Within HSE06 hybrid DFT, Ba<sub>2</sub>Hf<sub>3</sub>O<sub>8</sub> (space group C2/m, monoclinic) is found to have a calculated direct gap E<sub>g</sub>^dir of 5.77 eV, a calculated SOC-corrected band gap of 5.70 eV and a calculated spin-orbit-corrected direct band-gap energy of 5.75 eV. Within GW (G₀W₀@HSE06), CoMnSe<sub>2</sub> (space group P-4m2, tetragonal) is found to have a calculated direct gap E<sub>g</sub>^dir of 2.35 eV, a calculated SOC-corrected band gap of 1.45 eV, an absolute energy difference between the majority- and minority-spin VBMs of 0.89 eV, a separation of the spin-resolved conduction band edges E<sub>c</sub>↑ and E<sub>c</sub>↓ of 0.96 eV, a quasiparticle weight at the valence band maximum of 0.76 and a quasiparticle residue at the bottom of the conduction band of 0.71. Within HSE06 hybrid DFT, Mg<sub>2</sub>SnSe<sub>4</sub> (space group Pnma, orthorhombic) is found to have a calculated direct gap E<sub>g</sub>^dir of 2.36 eV. Within HSE06 hybrid DFT, GaTeBr (space group P3m1, trigonal) is found to have a calculated direct gap E<sub>g</sub>^dir of 2.53 eV. strontium magnesium molybdate (space group P2<sub>1</sub>/c, monoclinic) was studied in HSE06 hybrid DFT, where its calculated direct gap E<sub>g</sub>^dir equals 3.56 eV and its calculated SOC-corrected band gap equals 3.56 eV. In experiments on Sr2MgMoO6 (I4/m), the band gap is 2.7 eV (powder, diffuse reflectance). KCaAsO4 (space group Cmcm) was studied in HSE06 hybrid DFT, where its calculated direct gap E<sub>g</sub>^dir equals 5.76 eV. BiMoSbSe<sub>5</sub> (space group P1, triclinic) was studied in r²SCAN+rVV10, where its calculated direct gap E<sub>g</sub>^dir equals 0.61 eV. TlNb(AsO<sub>4</sub>)<sub>2</sub> (space group P-3m1, trigonal) was studied in HSE06 hybrid DFT, where its calculated direct gap E<sub>g</sub>^dir equals 4.14 eV, its calculated SOC-corrected band gap equals 3.84 eV and its calculated spin-orbit-corrected direct band-gap energy equals 4.13 eV. CrUF<sub>6</sub> (space group C2/m, monoclinic) was studied in HSE06 hybrid DFT, where its calculated direct gap E<sub>g</sub>^dir equals 2.39 eV. Within HSE06 hybrid DFT, RaPbTeO<sub>6</sub> (space group P312, trigonal) is found to have a calculated direct gap E<sub>g</sub>^dir of 3.24 eV, a calculated SOC-corrected band gap of 3.14 eV and a calculated spin-orbit-corrected direct band-gap energy of 3.20 eV. K<sub>3</sub>TaS<sub>4</sub> (space group Pnma, orthorhombic) was studied in r²SCAN+rVV10, where its calculated direct gap E<sub>g</sub>^dir equals 3.09 eV and its calculated SOC-corrected band gap equals 3.06 eV. Within HSE06 hybrid DFT, HgC<sub>3</sub>NH<sub>4</sub>Br<sub>2</sub> (space group P-1, triclinic) is found to have a calculated direct gap E<sub>g</sub>^dir of 3.78 eV, a calculated SOC-corrected band gap of 3.66 eV and a calculated spin-orbit-corrected direct band-gap energy of 3.73 eV. Within HSE06 hybrid DFT, Rb3TbY2Te6 (space group C2/m) (remark: 4f levels left out) is found to have a calculated direct gap E<sub>g</sub>^dir of 2.64 eV, a calculated SOC-corrected band gap of 1.69 eV and a calculated spin-orbit-corrected direct band-gap energy of 2.52 eV. C<sub>16</sub>H<sub>6</sub>N<sub>4</sub>O<sub>4</sub> (space group P2<sub>1</sub>, monoclinic) was studied in HSE06 hybrid DFT, where its calculated direct gap E<sub>g</sub>^dir equals 2.09 eV and its calculated SOC-corrected band gap equals 1.94 eV. Within HSE06 hybrid DFT, aluminum fluoride (space group Im-3, cubic) is found to have a calculated direct gap E<sub>g</sub>^dir of 10.41 eV and a calculated SOC-corrected band gap of 10.41 eV. When AlF3 (R-3c) is measured, the band gap is 11.0 eV (approximate value). bismuthinite (Bi2S3) (space group Pnma) (on the r2SCAN+rVV10 structure) was studied in HISS, where its calculated direct gap E<sub>g</sub>^dir equals 2.27 eV. When Bi2S3 (Pnma) is measured, the smallest direct gap is 1.7 eV (electrodeposited film). RbSbBrF<sub>3</sub> (space group P-1, triclinic) was studied in HSE06 hybrid DFT, where its calculated direct gap E<sub>g</sub>^dir equals 4.94 eV, its calculated SOC-corrected band gap equals 4.69 eV and its calculated spin-orbit-corrected direct band-gap energy equals 4.85 eV. Within HSE06 hybrid DFT, MgMn<sub>2</sub>Se<sub>3</sub> (space group Immm, orthorhombic) is found to have a calculated direct gap E<sub>g</sub>^dir of 2.47 eV. Within HSE06 hybrid DFT, Cs₃RuF₇ (space group P4/mbm) is found to have a calculated direct gap E<sub>g</sub>^dir of 2.47 eV. Ag<sub>3</sub>PdCl<sub>6</sub>F<sub>2</sub> (space group C2/m, monoclinic) was studied in HSE06 hybrid DFT, where its calculated direct gap E<sub>g</sub>^dir equals 0.30 eV. YH<sub>2</sub>Br (space group R-3m, rhombohedral) was studied in HSE06 hybrid DFT, where its calculated direct gap E<sub>g</sub>^dir equals 2.70 eV and its calculated SOC-corrected band gap equals 2.40 eV. CsDyZnTe3 (space group Cmcm) (on the r2SCAN+rVV10 structure) was studied in r²SCAN0 (remark: 4f levels left out), where its calculated direct gap E<sub>g</sub>^dir equals 2.99 eV. In the lab, CsDyZnTe3 (Cmcm) shows a band gap of 2.12 eV (orthorhombic, approximate). BiAsO<sub>3</sub> (space group P2<sub>1</sub>/m, monoclinic) was studied in HSE06 hybrid DFT, where its calculated direct gap E<sub>g</sub>^dir equals 3.77 eV, its calculated SOC-corrected band gap equals 2.30 eV and its calculated spin-orbit-corrected direct band-gap energy equals 3.43 eV. Within r2SCAN meta-GGA, Ag<sub>2</sub>Si<sub>2</sub>O<sub>5</sub> (space group Pbcn, orthorhombic) is found to have a calculated direct gap E<sub>g</sub>^dir of 1.97 eV. Within HSE06 hybrid DFT, InGaO<sub>3</sub> II is found to have a calculated direct gap E<sub>g</sub>^dir of 3.54 eV, a mass density of 6.73 g/cm^3 and an energy relative to the most stable decomposition products of 10 meV/atom. As measured, InGaO3 (β-Ga2O3 type, C2/m) has a band gap of 3.3 eV (approximate). Within HSE06 hybrid DFT, Cd<sub>2</sub>PoSe (space group P-4m2, tetragonal) is found to have a calculated direct gap E<sub>g</sub>^dir of 0.52 eV and a calculated SOC-corrected band gap of 0.00 eV. CuSc<sub>5</sub>S<sub>8</sub> (space group F-43m, cubic) was studied in HSE06 hybrid DFT, where its calculated direct gap E<sub>g</sub>^dir equals 2.14 eV, its mass density equals 3.04 g/cm^3 and its energy relative to the most stable decomposition products equals 36 meV/atom. Within HSE06 hybrid DFT, YPS (space group Pnma, orthorhombic) is found to have a calculated direct gap E<sub>g</sub>^dir of 0.92 eV and a calculated SOC-corrected band gap of 0.90 eV. Within HSE06 hybrid DFT, Ba<sub>2</sub>SiAs<sub>2</sub> (space group P2<sub>1</sub>/c, monoclinic) is found to have a calculated direct gap E<sub>g</sub>^dir of 1.14 eV and a calculated SOC-corrected band gap of 0.79 eV. Within HSE06+D3, CsZnGaAs<sub>2</sub> (space group Pnma, orthorhombic) is found to have a calculated direct gap E<sub>g</sub>^dir of 0.90 eV, a mass density of 5.90 g/cm^3 and an energy relative to the most stable decomposition products of 48 meV/atom. Within HSE06 hybrid DFT, YBi5Ti3MoO18 (space group P1) is found to have a calculated direct gap E<sub>g</sub>^dir of 3.23 eV. Within HSE06 hybrid DFT, Cu<sub>2</sub>MgSiSe<sub>4</sub> (space group Pmn2<sub>1</sub>, orthorhombic) is found to have a calculated direct gap E<sub>g</sub>^dir of 2.10 eV and a calculated SOC-corrected band gap of 2.07 eV.